vdW-DF-cx gives Ir<sub>3</sub>Hf (No. 221) (pressure: 2 GPa) a lowest optical phonon frequency at Γ (imaginary shown as negative) of 137.7 cm⁻¹. r²SCAN predicts that Al<sub>7</sub>P<sub>2</sub>As<sub>3</sub>Sb<sub>2</sub> (No. 160) has a lowest optical phonon frequency at Γ (imaginary shown as negative) of 38.58 cm⁻¹. PET-OMat-S (machine-learned potential) gives ordered Zr<sub>0.25</sub>Ti<sub>0.75</sub>S<sub>2</sub> (No. 166) a lowest optical phonon frequency at Γ (imaginary shown as negative) of -92.25 cm⁻¹. EAM (force field) gives delta-Pd2Al3 (P-3m1) (+2% biaxial strain in the (11-20) plane, other dimensions held) a lowest optical phonon frequency at Γ (imaginary shown as negative) of 70.03 cm⁻¹. HSE predicts that chalcopyrite silver gallium telluride (uniaxially strained by -2.25% along [110]) has a lowest optical phonon frequency at Γ (imaginary shown as negative) of 32.74 cm⁻¹. r²SCAN gives ScAl2N3 (P-6m2) (+0.75% uniaxial strain along [1-100]) a lowest optical phonon frequency at Γ (imaginary shown as negative) of 145.3 cm⁻¹. HSE predicts that HfZrB4 (P6/mmm) has a lowest optical phonon frequency at Γ (imaginary shown as negative) of 188.7 cm⁻¹. PET-MAD-S 1.6 (machine-learned potential) predicts that YAu2Si2 (I4/mmm) (+4.5% shear strain between [110] and [001]) has a lowest optical phonon frequency at Γ (imaginary shown as negative) of 39.33 cm⁻¹. GGA-PBEsol predicts that Cu<sub>6</sub>NiPt (No. 123) has a lowest optical phonon frequency at Γ (imaginary shown as negative) of 105.6 cm⁻¹, a phonon resistivity ρ<sub>ph</sub> perpendicular to c at T = 300 K of 3.647 micro-ohm cm, a phonon-limited electrical resistivity ρ<sub>c</sub> at 300 K of 3.569 micro-ohm cm, a λ<sub>ep</sub> of 0.113 and an electron mean free path at 300 K of 25.82 nm. MACE-MPA-0 (machine-learned potential) predicts that Ti<sub>2</sub>Al<sub>2</sub>O<sub>7</sub> (No. 12) has a lowest optical phonon frequency at Γ (imaginary shown as negative) of -191.6 cm⁻¹. GGA-PBEsol gives Sr4ZnCdBi4 (Cm) (+1.2% biaxial strain in the (001) plane) a lowest optical phonon frequency at Γ (imaginary shown as negative) of 40.17 cm⁻¹. DFT-LDA predicts that MgTiF6 (Fm-3m) has a lowest optical phonon frequency at Γ (imaginary shown as negative) of -63.61 cm⁻¹. Experiment gives BaO (Fm-3m) a thermal conductivity of 2.3 W/(m K) (300 K) and a thermal conductivity of 3 W/(m K) (300 K, experimental value quoted from Landolt-Börnstein). GGA-PBEsol gives barium oxide (BaO) (No. 194) a lowest optical phonon frequency at Γ (imaginary shown as negative) of 75.88 cm⁻¹, a mean phonon thermal conductivity κ<sub>ph</sub> at a temperature of 300 K of 5.276 W/m-K, a κ<sub>ph</sub>(300 K) perpendicular to the c axis of 4.493 W/m-K, a κ<sub>L</sub>,c(300 K) of 6.844 W/m-K and a mean κ<sub>lat</sub> of the monoisotopic crystal at T = 300 K of 5.287 W/m-K. r²SCAN gives Ba3VSe5 (I4/mcm) a lowest optical phonon frequency at Γ (imaginary shown as negative) of 40.79 cm⁻¹. HSE predicts that CuRh<sub>2</sub>Si (No. 225) has a lowest optical phonon frequency at Γ (imaginary shown as negative) of 209.0 cm⁻¹. r²SCAN+D3(BJ) predicts that ordered ScSi<sub>0.5</sub>Ge<sub>0.5</sub>Se<sub>3</sub> (No. 146) has a lowest optical phonon frequency at Γ (imaginary shown as negative) of 79.16 cm⁻¹. GGA-PBEsol gives platinum ditelluride (PtTe<sub>2</sub>) (No. 164) (-1.6% (0001) biaxial strain) (remark: doubtful: it relaxed to a cell whose proportions differ from the given one's by over 8%) a lowest optical phonon frequency at Γ (imaginary shown as negative) of 108.4 cm⁻¹. PET-OMAD-S (machine-learned potential) predicts that ordered In<sub>0.8</sub>Ga<sub>0.2</sub>As<sub>0.8</sub>Sb<sub>0.2</sub> (No. 119) has a lowest optical phonon frequency at Γ (imaginary shown as negative) of 35.52 cm⁻¹. GGA-PBEsol predicts that ordered Ga<sub>0.4</sub>Al<sub>0.6</sub>N (No. 44) (pressure: 10 GPa) has a lowest optical phonon frequency at Γ (imaginary shown as negative) of 129.9 cm⁻¹, a mean phonon thermal conductivity κ<sub>ph</sub> at a temperature of 300 K of 120.1 W/m-K and a mean κ<sub>lat</sub> of the monoisotopic crystal at T = 300 K of 127.7 W/m-K. r²SCAN+D3(BJ) gives tetradymite-type Bi<sub>2</sub>Te<sub>2</sub>Se (No. 166) (strained +1.8% in shear between [11-20] and [1-100]) a lowest optical phonon frequency at Γ (imaginary shown as negative) of 36.32 cm⁻¹. MACE-MPA-0 (machine-learned potential) gives ordered Mg<sub>0.75</sub>Cd<sub>0.125</sub>Zn<sub>0.125</sub>Te (No. 123) a lowest optical phonon frequency at Γ (imaginary shown as negative) of -54.24 cm⁻¹. MACE-MPA-0 (machine-learned potential) gives InTlCs<sub>2</sub>Br<sub>4</sub> (No. 10) a lowest optical phonon frequency at Γ (imaginary shown as negative) of -25.95 cm⁻¹. SevenNet-l3i5 (machine-learned potential) gives AlCoIrTi (No. 216) (pressure: 4 GPa) a lowest optical phonon frequency at Γ (imaginary shown as negative) of 116.5 cm⁻¹. r²SCAN predicts that ordered Cd<sub>0.25</sub>Hg<sub>0.25</sub>Zn<sub>0.5</sub>Te (No. 6) has a lowest optical phonon frequency at Γ (imaginary shown as negative) of 22.83 cm⁻¹.